First-principles data

compound; symmetry; case; experimental value; functional; remark; result
Ag₂W₂O₇; P-1; Ta incorporated on the W sublattice, 2i position, fractional coordinates 0.23, 0.79, 0.05; -; DD-RSH-CAM; further charges may be stable; "donor level (+/0) above Ev 0.95 eV; donor ionization energy (+/0) 3.03 eV; acceptor ionization energy (0/-) 1.06 eV; acceptor level (0/-) below Ec 2.92 eV"
monoclinic CdSiO₃; -; -; band gap 5.1 eV (powder, 10 K, synchrotron UV-VUV luminescence excitation edge); vdW-DF3-opt2; -; calculated Eg 2.62 eV
La₂MgNiO₆; R-3; Cr incorporated on the Ni sublattice, at the allowed chemical potentials that minimize its formation energy; -; r2SCAN with HSE06 band edges; Its formation energy is below zero at every Fermi level, so either the crystal takes up this defect in bulk, or a competing phase that would limit it isn't listed; formation energy with the Fermi level at midgap -0.25 eV
Sc₄C₃; I-43d; Al incorporated on the C sublattice, at the allowed chemical potentials that minimize its formation energy; -; r2SCAN with HSE06 band edges; -; "E_form at the VBM (q = +2) 4.81 eV; E_form at the VBM (q = 0) 4.55 eV; E_form at the VBM (q = -1) 4.67 eV"
Er₂Si₂O₇; P2₁/c; -; Young's modulus 144 GPa (polycrystal, nanoindentation), density 5.98 g/cm³ (X-ray density); DFT (r2SCAN); -; "G-modulus 71.4 GPa; Young's modulus (Y) 185 GPa; Poisson's ratio 0.30; ρ 6.03 g/cc; bulk modulus −V(∂P/∂V) 151 GPa; universal elastic anisotropy (AU) 1.0"
Gd₃ONSe₂; C2/m; -; -; DFT (r2SCAN); -; magnetic moment 0.00 μ_B/atom
AgCuGa; P-6m2; -; -; SevenNet-0 (machine-learned potential); -; "elastic stiffness constant C44 7.86 GPa; Hill-averaged Poisson ratio 0.434; polycrystalline longitudinal elastic wave velocity vl 3.519 km s⁻¹; transverse acoustic velocity vT in polycrystalline form 1.199 km s⁻¹; Debye temperature from elastic wave velocities 163.0 K"
CaMnPdAs₂; I-4m2; -; -; DFT (r2SCAN); -; "ε′(633 nm) 1.7; absorptive part ε2 of the complex permittivity for 633 nm light 11"
LaNi₂In; Pmma; -; -; DFT (r2SCAN); -; "plasma frequency 3.54 eV; √⟨v_F²⟩ 4.28 ×10⁵ m/s; bulk resistivity × electron mean free path 18.1 ×10⁻¹⁶ Ω m²; minimum unscreened plasma frequency 3.19 eV; maximum plasma frequency 3.78 eV; best-axis ρλ 16.3 ×10⁻¹⁶ Ω m²"
Mg₂Pb₃S₃Se₂; R-3m; (10-10)-plane biaxial strain: +1%; -; hybrid DFT (HSE06); -; frequency of the lowest Γ-point optical mode (negative values denote imaginary frequencies) 31.72 cm^-1
zinc blende ZnS; F-43m; defect pair of a S vacancy and interstitial H; -; hybrid DFT (HSE06); shallow levels aren't counted; "upper limit of the stable charge-state range 3 e; lower limit of the stable charge-state range -1 e"
Ti₂CoIrSb₂; Pm; Mössbauer signal from 121Sb nuclei; -; DFT (r2SCAN); -; mean IS (vs. InSb) 2.94 mm/s